We ran HSE06 + SOC on the In0.125Al0.375Ga0.5As/In0.375Al0.625As0.25P0.75 interface, (001) orientation, at the in-plane lattice constant of Al0.1875Ga0.8125As and found that its conduction-band offset (In0.375Al0.625As0.25P0.75 minus In0.125Al0.375Ga0.5As) is -0.108 eV, its valence-band offset (In0.125Al0.375Ga0.5As minus In0.375Al0.625As0.25P0.75) is 0.507 eV, its calculated band gap Eg of In0.125Al0.375Ga0.5As is 1.679 eV and its calculated band gap Eg of In0.375Al0.625As0.25P0.75 is 2.078 eV.

We ran r2SCAN+rVV10 on PrPS (space group No. 62) and found that its ΔHf is -1.8 eV per atom.

We ran r2SCAN on the copper cobalt manganese sulfide CuCoMn4S8 (space group No. 216) and found that its wavelength of the reflectance dip is 620 nm and its minimum reflectance of the dip is 30 %.

We ran r2SCAN on a Cr-for-Pt substitution in niobium tin platinum sulfide NbSnPtS6 (space group No. 156) (1 in 4) and found that its density of electronic states g(E) within roughly 0.4 eV on either side of the Fermi level is 0.378 states/eV per atom, its spin polarisation near the Fermi level is 17.79 %, its total magnetic moment per cell is 3.994 Bohr magnetons and its maximum site-projected spin moment is 2.753 Bohr magnetons.

When V6PdPt intermetallic (space group No. 200) is calculated with r2SCAN, the highest spin moment in any atom-centred sphere is 0.82 Bohr magnetons.

When the strontium rhodium phosphide Sr2RhP (space group No. 160) is calculated with r2SCAN+rVV10, the bulk modulus B is 33 GPa.

When the palladium platinum bismuth arsenide PdPt7Bi2As2 (space group No. 139) is calculated with r2SCAN, the ⟨V_Bader⟩(Pd) is 14.0 Å^3, the ⟨V_Bader⟩(Pt) is 19.6 Å^3, the ⟨V_Bader⟩(Bi) is 23.9 Å^3 and the ⟨V_Bader⟩(As) is 18.0 Å^3.

When I4/mmm Sm2O2Te(103) on F-43m GaAs(110) is calculated with r2SCAN+rVV10, the work of separation per unit area is 0.59 J/m2, the shortest interatomic distance across the interface is 2.00 Å and the interface dipole barrier is -0.92 eV.

We ran HSE06 on Cd2SeS (space group No. 156) (1 + 1 superlattice) and found that its calculated density is 5.119 g/cc, its mean nearest-neighbour distance is 2.580 Å, its a-axis lattice constant is 4.257 Å, its lattice constant c is 6.942 Å, its average bond length from Se to its 4 closest atoms is 2.642 Å and its average bond length from S to its 4 closest atoms is 2.571 Å.

When MgZr(BO3)2 (space group No. 148) is calculated with HSE06, the lattice thermal conductivity along the most conductive direction at room temperature from the Boltzmann transport equation with HSE06 is 9.57 W/(m·K).

We ran r2SCAN+rVV10 on MgBr2 on MoSTe and found that its binding energy per unit area is 12.3 meV/Å², its interlayer distance is 3.82 Å and its interfacial dipole step ΔV is -0.0831 eV.

We ran r2SCAN on the copper scandium sulfide Cu2ScS3 (space group No. 12) and found that its N_3d(EF) of Cu in states/(eV·Cu atom) is 0.63, its N_3d(EF) of Sc in states/(eV·Sc atom) is 0.18 and its N_3p(EF) of S in states/(eV·S atom) is 0.64.

We ran r2SCAN+rVV10 on the hafnium selenide Hf2Se3 (space group No. 9) and found that its calculated density is 8.88 g/cc, its ΔE vs. competing phases is 15 meV atom⁻¹, its cohesive energy is 5.76 eV per atom and its D(EF) is 0.42 per eV per atom.

We ran r2SCAN+rVV10+SOC on an Ag-for-Pd substitution in Mg4Pd3 intermetallic (space group No. 148) (1 in 12) (remark: doubtful: it includes the strain energy of another functional's geometry) and found that its substitution energy E_sub is 1.0 eV.

We ran r2SCAN on Np(P2S6)2 (space group No. 88) and found that its magnetic moment per atom is 0.2 μ_B/atom.

We ran PET-OMat-S (machine-learned potential) on the hafnium niobium germanide HfNb2Ge (space group No. 63) and found that its G_Hill is 54.68 GPa, its Young's modulus (Voigt–Reuss–Hill average) is 146.7 GPa, its Poisson's ratio (Voigt–Reuss–Hill average) is 0.342, its speed of sound (longitudinal, polycrystalline) is 4.816 km/s, its isotropic aggregate VS is 2.363 km/s and its θD from the mean sound velocity is 298.6 K.

We ran SOGGA11 on Au8CdCu5Zn2 (space group Cm) (close pair) and found that its density of electronic states g(E) within roughly 0.4 eV on either side of the Fermi level is 0.310 states/eV per atom.

We ran r2SCAN on the sodium fluoride NaF2 (space group No. 71) and found that its magnetic moment per atom is 0.0 μ_B/atom.

When the complex formed by a Cu-for-Ga substitution and a Te-for-As substitution in cubic gallium(III) arsenide is calculated with HSE06, the pair binding energy (positive = bound) for Cu(Ga)′ + Te(As)• ⇌ (Cu(Ga)–Te(As))× is 0.63 eV and the pair binding energy (positive = bound) for Cu(Ga)′′ + Te(As)• ⇌ (Cu(Ga)–Te(As))′ is 0.89 eV.

We ran r2SCAN on LaYRu2Sn2 intermetallic (space group No. 8) and found that its bare Drude plasma energy is 1.82 eV, its lowest bare plasma energy over all polarisations is 1.52 eV, its lowest bulk plasmon energy is 13.69 eV, its solar absorptance of an opaque sample is 47 %, its VLT (10 nm film) is 26 % and its bandwidth of hyperbolic dispersion is 0.00 eV.

When Sc2ZrZn (space group P4mm) is calculated with PBEsol, the θD from the mean sound velocity is 307.0 K.

We ran r2SCAN on Ba3Si6O12N2 (space group No. 147) (at 300 K) and found that its median mean free path Λ of thermal energy carriers is 13 nm, its median speed of heat-carrying phonons is 2.4 km/s and its median phonon scattering time for heat-carrying modes is 7.0 ps.

We ran HSE06 + SOC on PdSe (palladium(II) selenide) (space group No. 84) and found that its smallest eigenvalue of the electron effective-mass tensor is 0.32 m_e, its largest eigenvalue of the electron effective-mass tensor is 0.57 m_e, its DOS effective mass md* of the conduction band is 0.38 m_e, its conduction band effective density of states Nc at room temperature is 5.9e+18 per cm³, its hole eff. mass is 1.1 m_e and its hole effective mass along the lightest direction is 1.0 m_e.

When the magnesium tin phosphide MgSnP2 (space group No. 122) is calculated with r2SCAN, the calculated density is 3.40 g/cc, the ΔE vs. competing phases is -10 meV atom⁻¹ and the cohesive energy is 3.35 eV per atom.

Measurements on LiGe (I41/a) find a volume of 17.23 Å³/atom (293 K, diffraction). We ran r2SCAN on LiGe (space group I41/amd) and found that its cell volume per atom is 16 A^3/atom.

When Ibam SiS2(010) on F-43m ZnTe(110) is calculated with r2SCAN+rVV10, the work of separation per unit area is 0.133 J/m2, the shortest interatomic distance across the interface is 3.63 Å and the interface dipole barrier is -0.0618 eV.

We ran r2SCAN+rVV10 on the thallium barium iodide TlBa5I5 (space group No. 12) and found that its resistivity–mean free path product along the worst axis is 320 ×10⁻¹⁶ Ω m².

When Ca2CN2BrI (space group No. 8) is calculated with PBEsol, the ΔHf is -1.4 eV per atom.

When SiO2(100) (P4_12_12) on LiZnN(110) is calculated with r2SCAN+rVV10, the shortest interatomic distance across the interface is 1.70 Å.

When LiNd3SiS7(21-31) surface (space group No. 173) is calculated with r2SCAN, the γ_surf is 0.8 J/m2.

We ran r2SCAN on U6Co intermetallic (space group No. 140) and found that its Fermi-level DOS including spin-orbit effects is 1.80 per eV per atom.

We ran r2SCAN on the rubidium iridium niobium oxide Rb2Ir3NbO12 (space group No. 5) and found that its EFG tensor eigenvalue Vzz for Rb is 0.64 ×10²¹ V/m², its asymmetry parameter of the electric field gradient at Rb is 0.23, its Rb quadrupolar coupling magnitude is 2.08 MHz, its highest pure quadrupole resonance frequency of rubidium is 1.05 MHz, its EFG tensor eigenvalue Vzz for Nb is -4.12 ×10²¹ V/m² and its asymmetry parameter of the electric field gradient at Nb is 0.44.